Calculated properties

We ran rVV10 on L10 PtHg and found that its lattice constant a is 3.060 Å and its lattice constant c is 3.996 Å. Experiment gives it a = 2.971, c = 3.825 Å (diffraction). When rhombohedral Ir3Au (No. 166) (-1% biaxial strain in the (0001) plane) is calculated with DFT (r2SCAN), the lattice constant a is 2.729 Å, the lattice constant c is 27.49 Å, the density is 21.73 g/cm³, the mean distance to the nearest neighbour is 2.690 Å, the shortest distance from Ir to its first shell of neighbours is 2.678 Å and the longest distance from Ir to its first shell of neighbours is 2.885 Å. When monoclinic SnGe8C (No. 8) is calculated with DFT (r2SCAN), the lattice constant a is 6.833 Å, the lattice constant b is 3.946 Å and the lattice constant c is 16.36 Å. We ran DFT (r2SCAN) on orthorhombic Sr2Pd2SiGe5 (No. 38) and found that its lattice constant a is 6.320 Å, its lattice constant b is 6.338 Å, its lattice constant c is 10.13 Å, its density is 6.379 g/cm³ and its mean distance to the nearest neighbour is 2.654 Å. We ran hybrid DFT (HSE06) on monoclinic Sn4Ge4SeSTe6 (No. 6) (+1% biaxial strain in the (001) plane) and found that its lattice constant a is 7.417 Å, its lattice constant b is 4.285 Å, its lattice constant c is 14.68 Å, its density is 5.928 g/cm³, its mean distance to the nearest neighbour is 2.863 Å and its shortest distance from Sn to its first shell of neighbours is 2.712 Å. We ran r2SCAN+D3(BJ) on monoclinic C10H8BrN3O2 (No. 11) (+2% biaxial strain in the (001) plane) and found that its lattice constant a is 7.060 Å, its lattice constant b is 6.868 Å, its lattice constant c is 11.28 Å, its density is 1.783 g/cm³, its mean distance to the nearest neighbour is 1.202 Å and its shortest distance from N to its first shell of neighbours is 1.235 Å. We ran hybrid DFT (HSE06) on tetragonal NaAgGa2S4 (No. 82) and found that its lattice constant a is 5.980 Å, its density is 3.678 g/cm³ and its mean distance to the nearest neighbour is 2.377 Å. We ran DFT (r2SCAN) on In2AlP2Sb (P3m1) and found that its lattice constant a is 4.211 Å, its lattice constant c is 10.47 Å, its density is 4.547 g/cm³ and its mean distance to the nearest neighbour is 2.555 Å. When Lu_Hf in tetragonal perovskite SrHfO3 (1 in 6) is calculated with DFT (r2SCAN), the lattice constant a is 5.754 Å, the lattice constant c is 8.363 Å, the mean distance from the doped site to its 6 nearest neighbours is 2.162 Å and the change in volume per atom is 1.213 %. We ran HSE06+D3 on trigonal Pt5S8Se2 (No. 164) (+1% uniaxial strain along [1-100]) and found that its lattice constant a is 3.588 Å, its lattice constant c is 25.88 Å, its density is 8.048 g/cm³, its mean distance to the nearest neighbour is 2.396 Å, its shortest distance from Pt to its first shell of neighbours is 2.378 Å and its longest distance from Pt to its first shell of neighbours is 2.474 Å. We ran DFT (r2SCAN) on tetragonal GaAl4As4Sb (No. 119) and found that its lattice constant a is 4.088 Å, its lattice constant c is 28.84 Å, its density is 4.129 g/cm³ and its mean distance to the nearest neighbour is 2.487 Å. When rhombohedral In3Ga4P4As3 (No. 160) is calculated with DFT (r2SCAN), the lattice constant a is 4.054 Å, the lattice constant c is 69.84 Å, the density is 4.870 g/cm³ and the mean distance to the nearest neighbour is 2.445 Å. We ran DFT (r2SCAN) on Ta_Pd in tetragonal TiPd2 (No. 139) (1 in 18) and found that its lattice constant a is 3.226 Å, its lattice constant c is 8.876 Å, its mean distance from the doped site to its 14 nearest neighbours is 2.900 Å and its change in volume per atom is 1.136 %. We ran PBE+D3 on CeNi2Al3 (P6/mmm) and found that its lattice constant a is 5.223 Å and its lattice constant c is 4.002 Å. As measured, it has a = 5.28, c = 4.04 Å (CaCu5 type superstructure). When Cs2AgBiCl6 double perovskite (No. 225) is calculated with RPBE, the lattice constant a is 11.275 Å. When it is measured, a = 10.777 Å (double perovskite). When Zr4N3 (Cmmm) (+2.4% biaxial strain in the (001) plane) is calculated with DFT (r2SCAN), the lattice constant a is 6.634 Å, the lattice constant b is 9.388 Å, the lattice constant c is 3.213 Å, the density is 6.753 g/cm³, the mean distance to the nearest neighbour is 2.284 Å and the shortest distance from N to its first shell of neighbours is 2.264 Å.